{"formula": "V5SiC2", "sg": "Immm, no. 71", "xc": "r2SCAN meta-GGA", "shear modulus [GPa]": 109, "Young's modulus [GPa]": 284}
{"formula": "YScO2S", "sg": "P4mm, no. 99", "xc": "HSE06+BSE", "binding energy of the lowest direct exciton [eV]": 0.437, "refractive index at 589 nm with excitons": 2.247}
{"formula": "weberite-type Gd3NbO7(011) slab", "sg": "Cmcm, no. 63", "case": "top layer O, then 2 O, from the bulk band edges", "xc": "r2SCAN meta-GGA", "surface ionization energy [eV]": 6.2}
{"formula": "Mg5Si2O8F2", "sg": "P21/c, no. 14", "xc": "r2SCAN meta-GGA", "highest polar longitudinal frequency [cm-1]": 1065}
{"formula": "Sc5SiS5", "sg": "C2/m, no. 12", "case": "hafnium substitutional on scandium (site 1 of 3), 1 out of 20", "xc": "DFT (PBEsol)", "density of states within about 0.4 eV of the Fermi level [states/eV per atom]": 0.232}
{"formula": "Y3Ga5", "sg": "Cmcm", "xc": "r2SCAN meta-GGA", "plasma frequency [eV]": 3.11, "rms Fermi velocity [×10⁵ m/s]": 3.95, "resistivity times mean free path [×10⁻¹⁶ Ω m²]": 21.9, "lowest plasma frequency [eV]": 2.47, "highest plasma frequency [eV]": 3.48, "resistivity times mean free path along best axis [×10⁻¹⁶ Ω m²]": 18.9}
{"formula": "ordered Ge0.5Si0.5O2", "sg": "P3121, no. 152", "xc": "r2SCAN meta-GGA", "specific heat at 300 K [J/(g K)]": 0.588}
{"formula": "SrCaNiZn", "sg": "R3m", "xc": "r2SCAN+rVV10", "daylight through a 10 nm film [%]": 43, "width of hyperbolic range [eV]": 0.00, "mean interband ε2 from 800 to 2500 nm": 26}
{"formula": "Rh5CuZn4", "sg": "P4/mmm, no. 123", "xc": "r2SCAN meta-GGA", "mean Bader charge (Rh) [e]": -0.42, "mean Bader charge (Cu) [e]": 0.22, "mean Bader charge (Zn) [e]": 0.46}
{"formula": "PdSn4S3", "sg": "Pm, no. 6", "xc": "HSE06 hybrid DFT", "calculated band gap with spin-orbit coupling [eV]": 0.00}
{"formula": "film of PtSe2(0001) on SiGe(110)", "xc": "r2SCAN+rVV10 with HSE06 band edges", "remark": "this method failed a lab check: a barrier's change between two metals on one substrate", "electron barrier [eV]": 0.62, "hole barrier [eV]": 0.39}
{"formula": "Ba2Mg2Ga", "sg": "C2/c, no. 15", "xc": "r2SCAN meta-GGA", "elastic constant (C44) [GPa]": 15.4, "elastic constant (C55) [GPa]": 17.9, "elastic constant (C66) [GPa]": 9.7, "elastic constant (C15) [GPa]": -3.8, "elastic constant (C25) [GPa]": 5.2, "elastic constant (C35) [GPa]": -0.9}
{"formula": "ordered Sc0.375In0.375Al0.25N", "sg": "P2/m, no. 10", "xc": "DFT (PBEsol)", "bulk modulus [GPa]": 207}
{"formula": "Tl2AsCl5", "sg": "I4mm, no. 107", "xc": "r2SCAN+rVV10 shifted to the HSE06 gap", "refractive index at long wavelengths": 2.10, "electronic permittivity": 4.40, "refractive index at 589 nm": 2.18, "birefringence at long wavelengths": 0.144, "birefringence at 589 nm": 0.175, "Abbe number": 19}
{"formula": "Ta2BS", "sg": "P63/mmc, no. 194", "xc": "r2SCAN meta-GGA", "density [g/cm³]": 11.97, "energy above competing phases [meV/atom]": 20, "cohesive energy [eV/atom]": 7.17, "states at Fermi level [per eV per atom]": 0.28}
{"formula": "zeolite SSZ-24 (silicon dioxide)", "xc": "r2SCAN meta-GGA", "r2SCAN gap without the coupling [eV]": 6.32, "measured": "SiO2 (phase not stated): band gap = 9.0 eV (indirect)"}
{"formula": "hexagonal-diamond germanium", "xc": "GW (G₀W₀@HSE06)", "calculated band gap [eV]": 0.6}
{"formula": "La2FeRhGe4", "sg": "Amm2, no. 38", "xc": "r2SCAN meta-GGA", "net magnetic moment [μB/atom]": 0.0}
{"formula": "LaRh2O6", "sg": "P-31m, no. 162", "xc": "r2SCAN meta-GGA", "bulk over shear modulus": 3.19, "longitudinal sound speed [km/s]": 5.87, "transverse sound speed [km/s]": 2.76, "mean sound speed [km/s]": 3.11, "Debye temperature [K]": 390, "minimum lattice thermal conductivity [W/(m K)]": 1.1}
{"formula": "Y2NiZn", "case": "(110) slab, ca. 10 Å thick, outermost yttrium exchanged for scandium", "xc": "BEEF-vdW", "work function [eV]": 3.7}
{"formula": "Ag8Te2S", "sg": "C2/m, no. 12", "xc": "r2SCAN meta-GGA", "unscreened plasma energy of free electrons [eV]": 2.65, "least unscreened plasma energy over polarisations [eV]": 2.23, "lowest plasmon [eV]": 11.30, "sunlight absorbed by an opaque piece [%]": 61, "daylight through a 10 nm film [%]": 38, "width of hyperbolic range [eV]": 0.00}
{"formula": "ordered BaCuAs0.5P0.5", "sg": "P-6m2, no. 187", "xc": "HSE06 hybrid DFT", "calculated band gap [eV]": 0.0}
{"formula": "YScO3", "sg": "Ibca", "case": "Mg on Y's site, site 8e at 0 0.25 0.04, in the growth that favours it most", "xc": "r2SCAN with HSE06 band edges", "remark": "further charges may be stable", "formation energy with Fermi level in mid gap [eV]": 0.21}
{"formula": "ZrNbB2", "sg": "Amm2", "xc": "r2SCAN meta-GGA", "resistivity times mean free path along worst axis [×10⁻¹⁶ Ω m²]": 24.1}
{"formula": "MnIn2AlS6", "sg": "C2/c, no. 15", "xc": "r2SCAN meta-GGA", "net magnetic moment [μB/atom]": 0.0}
{"formula": "Zn2SnSe2S2", "sg": "C2, no. 5", "xc": "DFT (PBEsol)", "mean electron effective mass [m_e]": 0.16}
{"formula": "CsBiP2S6", "sg": "P21, no. 4", "xc": "r2SCAN+rVV10", "hole mass (at 17° from the normal to the ab plane) [m_e]": 2.3, "hole mass (along b) [m_e]": 5.5, "hole mass (at 17° from a) [m_e]": 6.2}
{"formula": "α-germanium monoselenide", "xc": "Boltzmann equation in r2SCAN+rVV10", "share of the lattice thermal conductivity that is tunnelling between modes at 300 K by the Boltzmann equation in r2SCAN [%]": 3.00, "ratio of the lattice thermal conductivity in r2SCAN with dispersion forces at 300 K in the best direction to that in the worst": 6.39, "lattice thermal conductivity in its worst direction at 300 K by the Boltzmann equation in r2SCAN [W/(m K)]": 1.40, "mean width of the phonons, as a share of their frequency, in r2SCAN with dispersion forces at 300 K [%]": 1.0, "mean lattice thermal conductivity at 300 K by the Boltzmann equation in r2SCAN [W/(m K)]": 4.67, "measured": "thermal conductivity = 1.57 W/(m K) (polycrystal, 94% dense, 300 K, laser flash)"}
{"formula": "amorphous Ge0.17Te0.33Se0.5", "xc": "r2SCAN+rVV10", "remark": "a learned potential made the glass; this method failed its lab check; its conductivities tend to be low", "Allen-Feldman thermal conductivity at 300 K [W/(m K)]": 0.128, "thermal diffusivity at 300 K [mm²/s]": 0.105}
{"formula": "SrAgHfTaO6", "sg": "P21", "xc": "r2SCAN meta-GGA", "calculated least direct gap [eV]": 3.54}
{"formula": "Na2Cu(SO4)2·2H2O", "sg": "P21/c, no. 14", "xc": "r2SCAN+U", "calculated least direct gap [eV]": 2.45}
{"formula": "Mg3InGa3", "sg": "C2/m", "xc": "r2SCAN meta-GGA", "volume [Å³/atom]": 21}